Simulation summary

Within PBEsol+DMFT, AlMoSiN in P6_3mc is found to have an electronic specific-heat coefficient γ of 5.568 mJ/(mol K²).
65.3Al2O3–34.7SrO glass (mol%) was studied in r2SCAN+rVV10 (remark: a learned potential made the glass), where its S_vib(300 K) equals 1.95 k_B per atom and its zero-point energy (ZPE) equals 83.5 meV atom⁻¹.
Ca2NiC2 in C2/c was studied in r2SCAN, where its energy above the hull (EAH) equals 58 meV atom⁻¹, its cohesive energy of the solid equals 4.99 eV per atom, its density of states at the Fermi level equals 0.48 per eV per atom, its Sommerfeld constant without mass enhancement equals 5.60 mJ/(mol K²) and its density equals 3.17 g/cm3.
Within r2SCAN, CaSiP2 in P4_12_12 is found to have a constant-volume heat capacity (Cv, 50 K) of 16.4 J/(mol K), a constant-volume heat capacity (Cv, 100 K) of 44.0 J/(mol K), a constant-volume heat capacity (Cv, 200 K) of 73.6 J/(mol K), a constant-volume heat capacity (Cv, 298 K) of 85.6 J/(mol K), a constant-volume heat capacity (Cv, 600 K) of 96.0 J/(mol K) and a constant-volume heat capacity (Cv, 1000 K) of 98.4 J/(mol K).
YBiCu2O2S2 in P4mm was studied in r2SCAN, where its lattice vibrational entropy at 50 K equals 32.8 J/(mol K), its lattice vibrational entropy at 100 K equals 90.4 J/(mol K), its lattice vibrational entropy at 200 K equals 184.8 J/(mol K), its lattice vibrational entropy at 298 K equals 252.0 J/(mol K), its lattice vibrational entropy at 600 K equals 383.2 J/(mol K) and its lattice vibrational entropy at 1000 K equals 483.2 J/(mol K).
Within r2SCAN+rVV10, ordered AlSb0.75As0.25 in P-43m is found to have a constant-volume heat capacity (Cv, 50 K) of 13.8 J/(mol K), a constant-volume heat capacity (Cv, 100 K) of 26.4 J/(mol K), a constant-volume heat capacity (Cv, 200 K) of 40.2 J/(mol K), a constant-volume heat capacity (Cv, 298 K) of 45.0 J/(mol K), a constant-volume heat capacity (Cv, 600 K) of 48.6 J/(mol K) and a constant-volume heat capacity (Cv, 1000 K) of 49.4 J/(mol K).
Within r2SCAN, Ti4CrZn3 in P4/mmm is found to have an energy above the hull (EAH) of 28 meV atom⁻¹, a cohesive energy of the solid of 3.50 eV per atom, a density of states at the Fermi level of 0.51 per eV per atom, a Sommerfeld constant without mass enhancement of 9.52 mJ/(mol K²) and a density of 6.01 g/cm3.
The (11-20) surface plane of CoCu2Al4 in R-3m (4.1 Å thin film) was studied in PBEsol+DMFT, where its electronic specific-heat coefficient γ equals 43.806 mJ/(mol K²).
Within PBEsol+DMFT, the (110) surface plane of Nb2CN in Cmc2_1 (4.1 Å thin film) is found to have an electronic specific-heat coefficient γ of 5.780 mJ/(mol K²).
ZrSiC2 in P6_3mc was studied in PBEsol, where its min. optical phonon freq. at Γ (imag. as negative) equals 41.94 cm⁻¹, its mean linear thermal expansivity at 300 K equals 2.653 ppm/°C, its CTE perpendicular to c at 300 K equals 5.154 ppm/°C, its αc at 300 K equals -2.349 ppm/°C, its Grüneisen coefficient at a temperature of 300 K equals 0.611 and its Cp at 300 K equals 68.68 J/(mol K).
Within r2SCAN, LaZrAu2Ga2 in P-6m2 is found to have an energy above the hull (EAH) of 8 meV atom⁻¹, a cohesive energy of the solid of 4.48 eV per atom, a density of states at the Fermi level of 0.60 per eV per atom, a Sommerfeld constant without mass enhancement of 8.46 mJ/(mol K²), a density of 10.02 g/cm3 and a DFT+SOC formation energy of -0.814 eV per atom.
Within r2SCAN+rVV10, Ca3BiTe in Cmce is found to have a lattice vibrational entropy at 50 K of 32.0 J/(mol K), a lattice vibrational entropy at 100 K of 85.0 J/(mol K), a lattice vibrational entropy at 200 K of 159.5 J/(mol K), a lattice vibrational entropy at 298 K of 206.5 J/(mol K), a lattice vibrational entropy at 600 K of 292.5 J/(mol K) and a lattice vibrational entropy at 1000 K of 355.5 J/(mol K).
Within PBEsol+DMFT, WTiZr2S8 in C2/m is found to have an electronic specific-heat coefficient γ of 12.78 mJ/(mol K²).
Within r2SCAN, Zr2TaMn in P4mm is found to have an energy above the hull (EAH) of 146 meV atom⁻¹, a cohesive energy of the solid of 5.56 eV per atom, a density of states at the Fermi level of 1.02 per eV per atom, a Sommerfeld constant without mass enhancement of 9.60 mJ/(mol K²), a density of 9.46 g/cm3 and a DFT+SOC formation energy of 0.075 eV per atom.
Within r2SCAN, GaB3N4 in P-43m is found to have a mean linear thermal expansivity at 300 K of 2.893 ppm/°C, a Grüneisen coefficient at a temperature of 300 K of 1.034, a Cp at 300 K of 93.12 J/(mol K) and a standard entropy at 298.15 K of 53.568 J/(mol K).
When ZnGeAs2 (I-42d) is measured, the volume is 22.40 Å³/atom (diffraction) and the density is 5.327 g/cm³ (chalcopyrite, X-ray). chalcopyrite ZnGeAs2 in I-42d was studied in r2SCAN, where its average atomic volume at 300 K equals 22.70 Å3/atom, its density at 300 K equals 5.26 g/cm3, its static bulk modulus B0 equals 70 GPa, its bulk modulus at 0 K equals 69 GPa, its bulk modulus at 300 K equals 68 GPa and its heat capacity Cp at 300 K equals 93.6 J/(mol K).
tetragonal SrSi2 was studied in r2SCAN, quasi-harmonic to first order, at constant pressure, with the electrons' part, if any, where its CP (r²SCAN, T = 300 K) equals 70.8 J/(mol K).
AlB2-type GdB2 was studied in r2SCAN, quasi-harmonic to first order, at constant pressure, with the electrons' part, if any, where its CP (r²SCAN, T = 300 K) equals 57.3 J/(mol K).
Sc5Mg in P4/mmm was studied in r2SCAN, where its energy above the hull (EAH) equals 32 meV atom⁻¹, its cohesive energy of the solid equals 3.62 eV per atom, its density of states at the Fermi level equals 0.62 per eV per atom, its Sommerfeld constant without mass enhancement equals 8.82 mJ/(mol K²) and its density equals 2.78 g/cm3.
Within r2SCAN, Sr2PtScO6 in Fm-3m is found to have an energy above the hull (EAH) of 9 meV atom⁻¹, a cohesive energy of the solid of 5.54 eV per atom, a density of states at the Fermi level of 0.38 per eV per atom, a Sommerfeld constant without mass enhancement of 9.0 mJ/(mol K²), a density of 6.63 g/cm3 and a DFT+SOC formation energy of -2.531 eV per atom.
Within PBEsol+DMFT, MnAs4 in P-1 is found to have an electronic specific-heat coefficient γ of 7.270 mJ/(mol K²).
Within r2SCAN, LaYMgZn in F-43m is found to have an energy above the hull (EAH) of 73 meV atom⁻¹, a cohesive energy of the solid of 2.99 eV per atom, a density of states at the Fermi level of 1.10 per eV per atom, a Sommerfeld constant without mass enhancement of 10.40 mJ/(mol K²) and a density of 4.91 g/cm3.
Ba6AuGa2N in P2_1/c was studied in r2SCAN, where its energy above the hull (EAH) equals 74 meV atom⁻¹, its cohesive energy of the solid equals 3.09 eV per atom, its density of states at the Fermi level equals 0.40 per eV per atom, its Sommerfeld constant without mass enhancement equals 9.4 mJ/(mol K²), its density equals 5.11 g/cm3 and its DFT+SOC formation energy equals -0.472 eV per atom.
Within PET-MAD, harmonic, at constant volume, on a structure that the potential relaxed and DFT didn't, Cu2RuS3 in Pca2_1 is found to have a harmonic phonon heat capacity at 298 K calculated with a machine-learned potential of 133.8 J/(mol K).